Calculated properties

Task: estimate the r²SCAN+rVV10 shifted to the HSE06 gap result for In$_4$SnTe$_7$ [Pmn2$_1$, orthorhombic].
Answer: refractive index n$_a$ at 589 nm 3.76, refractive index at 589 nm for light polarized along b 3.76 and refractive index n$_c$ at 589 nm 3.57

Q: What does r2SCAN meta-GGA give for Ba$_2$In$_2$Pd [C2/m, monoclinic]?
A: The plasma frequency ω$_p$ is 2.80 eV, the root-mean-square Fermi velocity is 3.62 ×10⁵ m/s, the resistivity–mean free path product (ρλ) is 25.9 ×10⁻¹⁶ Ω m², the smallest principal plasma frequency is 1.72 eV, the maximum Drude plasma frequency is 3.86 eV and the resistivity–mean free path product along the best axis is 14.3 ×10⁻¹⁶ Ω m².

Task: estimate the r²SCAN+rVV10 result for IMoSe$_4$ [P$\bar{1}$, triclinic].
Answer: average atomic basin volume of molybdenum from Bader analysis 13.0 Å3, average atomic basin volume of selenium from Bader analysis 27.0 Å3 and average atomic basin volume of iodine from Bader analysis 44.0 Å3

Q: What does r²SCAN+D3(BJ)-ATM give for InLa$_2$Pt$_3$Zn$_4$ [P$\bar{4}$m2, tetragonal]?
A: The electronic density of states near the Fermi level (within about 0.4 eV) is 0.528 states/eV per atom.

Q: What does r2SCAN meta-GGA give for AlCo$_6$Ge [P4/mmm, tetragonal]?
A: The Fermi-level DOS projected onto Co 3d orbitals (per eV per Co atom) is 0.66, the Fermi-level DOS projected onto Al 3p orbitals (per eV per Al atom) is 0.32, the Fermi-level DOS projected onto Ge 4s orbitals (per eV per Ge atom) is 0.093 and the Fermi-level DOS projected onto Ge 4p orbitals (per eV per Ge atom) is 0.42.

Q: What does r²SCAN with spin–orbit coupling give for AlMnSi [I4mm, tetragonal] (remark: The undoped crystal's own electrons and holes change the coefficient by 10 μV/K or more up to 10¹⁸ per cm³ at 600 K and up to 10¹⁹ at 900 K, and the second set's often at heavier doping and lower temperature too. Those values, of which some even have their sign reversed, hang on the gap, and on giving electrons and holes the same relaxation time. HSE06 gives these bands a gap of 2.00 eV)?
A: The undoped conductivity σ along lattice vector a divided by scattering time τ at 600 K is 0.0059 ×10¹⁸ per Ω m s, the undoped conductivity σ along lattice vector a divided by scattering time τ at 900 K is 0.16 ×10¹⁸ per Ω m s, the ratio of c-axis electrical conductivity to relaxation time at 600 K without doping is 0.0038 ×10¹⁸ per Ω m s and the ratio of c-axis electrical conductivity to relaxation time at 900 K without doping is 0.12 ×10¹⁸ per Ω m s.

Q: What does HSE06 hybrid DFT give for Sr2Ca2SbBiO [I4mm]?
A: The unit-cell parameter a is 4.813 angstrom, the cell parameter along the c axis is 17.11 angstrom, the mass density is 5.044 g/cm3 and the average nearest-neighbor distance is 2.789 angstrom.

Task: estimate the DFT-LDA result for InS$_2$Sb [R3m, rhombohedral] (-0.75% equibiaxial strain in (0001)).
Answer: electron effective mass m* 0.26 m_e

Q: What does r2SCAN meta-GGA give for NPtV$_2$ [P6$_3$/mmc, hexagonal]?
A: The lightness (L*) is 86, the CIE 1976 a* coordinate is -4, the CIELAB b* is 9 and the CIE 1976 a,b chroma is 10.

Task: estimate the r2SCAN meta-GGA result for CaGeNi [C2/m, monoclinic].
Answer: unscreened Drude ħω_p 3.40 eV, lowest unscreened intraband plasma energy over electric-field directions 2.67 eV, energy of the lowest-lying plasmon 13.51 eV, plasmonic quality factor −ε$_1$/ε$_2$ at 633 nm 0.38, solar absorptance α$_s$ (opaque) 47 % and visible light transmittance of a 10 nm film 41 %

Task: estimate the r²SCAN+U+rVV10 shifted to the HSE06 gap result for Mn$_3$O$_{10}$Zn [P1, triclinic].
Answer: refractive index at 589 nm normal to the ab plane 1.90

Q: What does HSE06 hybrid DFT give for GaInS$_5$Te [P1, triclinic]?
A: The volume per atom is 29 Å³/atom.

Q: What does r2SCAN meta-GGA give for PbAl2Ti2O8 [P-3]?
A: The enthalpy of formation is -2.9 eV/atom.

Q: What does HSE06 hybrid DFT give for C$_{12}$H$_6$N$_4$O$_2$Zn [Pc, monoclinic]?
A: The computed E$_g$^dir is 3.12 eV and the computed band gap in the presence of spin-orbit coupling is 3.09 eV.

Task: estimate the r²SCAN+rVV10 result for Ag$_6$Br$_5$F [P3m1, trigonal].
Answer: electron effective mass m* 0.33 m_e

Task: estimate the r2SCAN meta-GGA result for As$_4$NiPd$_3$Ti$_3$ [Pm, monoclinic].
Answer: principal EFG component V$_{zz}$ at the Ni site -2.05 ×10²¹ V/m², η$_Q$(Ni) 0.91, absolute value of the nuclear quadrupole coupling constant of nickel 8.04 MHz and maximum nickel nuclear quadrupole resonance (NQR) frequency 4.54 MHz

Q: What does r²SCAN+rVV10 with HSE06 band edges give for the orthorhombic PtO$_2$(100)/orthorhombic ZrGeTe$_4$(010) interface?
A: The valence band offset E$_v$(PtO$_2$) − E$_v$(ZrGeTe$_4$) is -1.07 eV and the conduction band offset E$_c$(PtO$_2$) − E$_c$(ZrGeTe$_4$) is 0.402 eV.

Task: estimate the r2SCAN meta-GGA result for nickel triphosphide [Im$\bar{3}$, cubic].
Answer: ħω_max 55 meV

Q: What does r²SCAN with spin–orbit coupling give for CoMnSi$_2$Y$_2$ [P$\bar{4}$m2, tetragonal]?
A: The orbital moment per Co atom (M ∥ c) is 0.054 Bohr magnetons and the m$_{orb}$(Co) for M ∥ a is 0.039 Bohr magnetons.

Q: What does r²SCAN with HSE06 band edges give for substitutional samarium on the gallium site in hexagonal digallium trisulfide (Wyckoff site 6a, x = 0.01, y = 0.33, z = 0)?
A: The zero-phonon transition energy for electron capture by the q = +1 defect is 2.60 eV, the lattice relaxation energy for electron capture by the +1 charge state is 0.66 eV, the average phonon energy for electron capture in charge state +1 is 31 meV, the lower bound on the Huang–Rhys factor S for electron capture in charge state +1 is 21.4, the classical NMP barrier (e⁻ capture, initial charge state +1) is 1.43 eV and the photoluminescence peak energy for radiative recombination of a conduction-band electron with the defect in charge state +1 is 1.94 eV.

Q: What does HSE06 hybrid DFT give for substitutional carbon on the oxygen site in melt-quenched amorphous Al$_{40}$O$_{60}$ (at.%) (remark: this method missed its lab check; a learned potential made the glass; only 3 of 6 sites gave a value)?
A: The site-to-site standard deviation of the vertical transition level (0 → -1) relative to the valence band maximum is 0.21 eV.

Q: What does self-consistent phonons (a learned potential corrected by r²SCAN, on DFT's structure as the potential relaxed it when warm) give for Ag$_3$AsHg$_2$I$_4$ [I$\bar{4}$m2, tetragonal] (temperature: 600)?
A: The SCPH lowest static phonon frequency of the superlattice at 600 K with an interatomic potential corrected to the r2SCAN level is -7 cm-1, the lowest cell-doubling ω$_{static}$ (SCPH, 600 K, r2SCAN-corrected MLP) is -7 cm-1, the static frequency of the lowest-lying zone-centre optic mode at 600 K by SCPH with an interatomic potential corrected to the r2SCAN level is 16 cm-1, the static frequency of the lowest zone-center optical phonon, if polar, at 600 K (SCPH, r2SCAN-corrected potential) is 16 cm-1, the SCPH anharmonicity parameter σ at T = 600 K with an interatomic potential corrected to the r2SCAN level is 0.56 and the SCPH phonon free energy at 600 K using a machine-learned potential corrected to r2SCAN is -292.1 meV per atom.

Q: What does r2SCAN meta-GGA give for FeLa$_2$PdSi$_4$ [Amm2, orthorhombic]?
A: The La 5d orbital occupancy per atom is 2.3, the DOS-weighted average of E − E$_F$ over occupied La 5d states is -2.53 eV, the La 4f orbital occupancy per atom is 0.2, the DOS-weighted average of E − E$_F$ over occupied La 4f states is -1.93 eV, the Fe 3d orbital occupancy per atom is 6.8 and the DOS-weighted average of E − E$_F$ over occupied Fe 3d states is -2.20 eV.

Task: estimate the r2SCAN meta-GGA result for hafnium zirconate [Pmn2$_1$, orthorhombic].
Answer: ε$_∞$ (isotropic average) 5.539 and directionally averaged long-wavelength refractive index 2.354

Q: What does MACE-MPA-0 (machine-learned potential) give for A15 Cr$_3$Pt (P = 10 GPa)?
A: The volume per atom is 12 Å³/atom.
In the lab, Cr3Pt (Pm-3n) at ambient pressure shows a volume of 13.03 Å³/atom (diffraction).

Q: What does r2SCAN meta-GGA give for anti-Ruddlesden-Popper I$_2$Na$_4$O?
A: The static dielectric constant is 7.

Q: What does r2SCAN meta-GGA give for Al$_2$In$_2$N$_3$Sb [Pm, monoclinic] (+1.5% equibiaxial strain in (100))?
A: The lowest zone-center optical phonon frequency (negative if imaginary) is 63.26 cm-1.

Task: estimate the a dielectric-dependent hybrid with spin–orbit coupling result for the Sr$_{0.5}$Pb$_{0.5}$ZrO$_3$/SrHfO$_3$ heterojunction (substrate: LaScO$_3$(001)) (remark: this method failed a lab check: barrier for electrons).
Answer: conduction band offset E$_c$(SrHfO$_3$) − E$_c$(Sr$_{0.5}$Pb$_{0.5}$ZrO$_3$) 0.903 eV

Task: estimate the r²SCAN+rVV10 result for amorphous Ge33Te35Se32 (remark: a learned potential made the glass).
Answer: average Ge Born effective charge Z* 2.24 e, average Se Born effective charge Z* -1.59 e and average Te Born effective charge Z* -0.63 e

Task: estimate the r2SCAN meta-GGA result for B$_2$Ru$_3$Th [P6/mmm, hexagonal].
Answer: ratio of absorption cross-section to particle volume for a small sphere suspended in water at wavelengths of 400 to 700 nm 11 μm²/μm³ and ratio of absorption cross-section to particle volume for a small sphere suspended in water at wavelengths of 700 to 1350 nm 5.5 μm²/μm³

Task: estimate the r²SCAN+rVV10 shifted to the HSE06 gap result for C13H4O2S5 [P-1].
Answer: computed absorption threshold measured from the band-gap energy 0.23 eV, direct absorption edge (α = 10 μm⁻¹) 2.48 eV, absorption coefficient at 589 nm from direct transitions 4.7 per μm and ideal solar cell efficiency for a 0.5 μm thick absorber with direct absorption only 26.1 %

Task: estimate the HSE06+D3(BJ) result for Hf$_2$SeTa$_2$Te [Imma, orthorhombic].
Answer: computed band gap 0.0 eV